r2SCAN+rVV10 predicts that Sc2S3 (space group Immm) has a crystal density of 2.91 g/cc and a cohesive energy (E_coh) of 5.73 eV per atom. Experimentally, Sc2S3 (Fddd) has a density of 2.91 g/cm³ and a cohesive energy of 5.71 eV per atom (heats of formation).
r2SCAN+rVV10 predicts that CuCrO(AsO4) (space group C2/c) (remark: the magnetic order is undecided) has a maximum atomic magnetic moment μ_max of 2.41 μB, a saturation magnetic polarisation Js of 0.25 T and an E(lowest non-FM order) − E(FM) of -26.7 meV per magnetic atom.
r²SCAN gives URhSn (space group P-62m) a crystal density of 11.89 g/cc, a decomposition energy (negative if stable) of -78 meV/atom, a cohesive energy (E_coh) of 5.37 eV per atom and a density of states at the Fermi level of 0.83 per eV per atom.
GGA-PBEsol predicts that HfRuNiSi2 (space group I-4m2) has a volume per atom of 14.1 Å^3/atom.
HSE06@PBE predicts that Ga2AlSb3 (space group P3m1) has a computed bandgap of 0.85 eV.
r²SCAN gives MnCrSe2 (space group C2/m) a crystal density of 5.56 g/cc, a decomposition energy (negative if stable) of 56 meV/atom and a cohesive energy (E_coh) of 3.73 eV per atom.
WC predicts that ordered Mo0.5W0.5Re3 (space group P-6m2) (superlattice with 1/1 periodicity) has an average DOS within approximately ±0.4 eV of the Fermi level of 0.979 states/eV per atom.
r²SCAN predicts that Li2AuN3 (space group R-3m) has a computed bandgap of 0.00 eV.
r²SCAN gives MnNi3N (space group Pm-3m) a decomposition energy (negative if stable) of 96 meV/atom and a density of states at the Fermi level of 0.73 per eV per atom.
optB86b-vdW predicts that PbO2 (space group P42/nmc) has a crystal density of 9.92 g/cc, a decomposition energy (negative if stable) of 32 meV/atom and a density of states at the Fermi level of 0.05 per eV per atom. Experimentally, PbO2 (tetragonal, P42/mnm) has a density of 9.37 g/cm³.
GGA-PBEsol gives zinc blende MgSe a volume per atom of 26.1 Å^3/atom.
r2SCAN+U gives Tl2NiMnO6 (space group P21/c) a CBM effective mass of 0.30 m_0.
GGA-PBEsol gives the (010) surface of Ge4Si3C (space group Cm) (3.8 Å film) a surface formation energy of 0.74 J m⁻².
VASP (PBEsol with hybrid band edges) gives Zn-doped (10^19.6 cm⁻³) GaAs alloyed with 40% GaP and grown at 600 °C with an anion share of 0.7 a log10 of the p-type carrier density in 1/cm³ of 19.42, an acceptor ionisation energy of 0.0314 eV, a compensating charge density (log10 of the value in cm⁻³) of 18.73 and a thermodynamic supersaturation of 0.118 eV.
GGA-PBE gives rock-salt CsF (space group Fm-3m) (at 3 GPa) (remark: doubtful) a mean linear expansion coefficient α at room temperature of 21.27 10⁻⁶/K and a Grüneisen coefficient at a temperature of 300 K of 1.436. When CsF (NaCl structure, Fm-3m) at ambient pressure is measured, the linear thermal expansion coefficient is 33.6 10⁻⁶/K (250 K) and the Grüneisen parameter is 1.49 (298 K, thermal expansion data).
GGA-PBEsol predicts that RuRhAl2 (space group P4/mmm) has a bulk modulus B of 217 GPa.
r²SCAN predicts that YbBeSi (space group P63/mmc) has a bulk modulus B of 75 GPa.
r²SCAN predicts that Ti3Cu2P4 (space group P-3m1) has a crystal density of 4.85 g/cc, a decomposition energy (negative if stable) of 30 meV/atom, a cohesive energy (E_coh) of 4.82 eV per atom and a density of states at the Fermi level of 0.39 per eV per atom.
r²SCAN predicts that LaFe2P2 (space group I4/mmm) has a current spin polarization of 0.0 %, a lowest plasma frequency ωp along any direction of 1.98 eV, a maximum directional plasma frequency ωp,max of 2.13 eV, a resistivity–mean free path product of 31.5 10⁻¹⁶ Ω m², a ρλ along the best axis of 31.4 10⁻¹⁶ Ω m² and a ρλ along the worst axis of 31.6 10⁻¹⁶ Ω m².
r²SCAN predicts that Re2RuRh2 (space group R3m) has a bulk modulus B of 328 GPa.
Our DFT code (PBE) predicts that the Cu overlayer on Rh(111) at a temperature of 190 °C and a pressure of 10000 Pa (remark: counted from water less hydrogen) has an energy of adsorbed oxygen of 0.65 eV.
r²SCAN gives KMnBi (space group P4/nmm) a maximum atomic magnetic moment μ_max of 4.37 μB, a saturation magnetic polarisation Js of 0.00 T and an E(lowest non-FM order) − E(FM) of -234 meV per magnetic atom. Experiment gives it an ordered moment of 4.5 μB (for Mn, give or take 0.1, at 8.5 K, by neutron diffraction, on a powder).
r2SCAN+U predicts that NaSrFeF6 (space group P3) has a computed bandgap of 3.95 eV.
r2SCAN+rVV10 predicts that NaAgSe (space group Pnma) has a magnetic moment of 0.00 μ_B/atom.
r²SCAN predicts that IrCuAl2 (space group P4/mmm) has a C33 of 225.8 GPa, a C44 of 124.5 GPa, a VRH Poisson's ratio of 0.289, a polycrystalline longitudinal sound velocity of 5.585 km s⁻¹, an isotropic aggregate VS of 3.043 km s⁻¹ and a Debye temperature from elastic wave velocities of 427.9 K.
PBEsol+DMFT at 600 K with a fixed double counting predicts that YCo5 (space group Cmmm) (double counting: fixed, kelvin: 600) has a proportion of states on the magnetic ions at the poorer edge of the DMFT band gap, defined as 0 if the gap is absent or set by a broad band of 0.0 %.
GGA-PBEsol gives delta-AuSn (space group P63/mmc) (+1% biaxial strain in the (11-20) plane) a strain component in the direction normal to (11-20) of -1.529 %.
r²SCAN predicts that TaNbC (space group P3m1) has a formation enthalpy of -0.68 eV per atom.
r²SCAN gives chalcopyrite BeSiN2 a magnetic moment of 0.00 μ_B/atom.
PET-MAD-S 1.6 (machine-learned potential) gives TiPtAl2 (space group P3m1) a C44 of 54.93 GPa, a VRH Poisson's ratio of 0.310, a polycrystalline longitudinal sound velocity of 5.031 km s⁻¹, an isotropic aggregate VS of 2.642 km s⁻¹ and a Debye temperature from elastic wave velocities of 351.8 K.
vdW-DF3-opt2 predicts that CaSnS2 (space group I41/amd) has a magnetic moment of 0.00 μ_B/atom.
r2SCAN+rVV10 predicts that TiGeTe6 (space group C2/m) has a crystal density of 5.91 g/cc and a cohesive energy (E_coh) of 3.32 eV per atom. In experiments on TiGeTe6 (monoclinic), the density is 6.39 g/cm³ (single crystal, 113 K, X-ray density).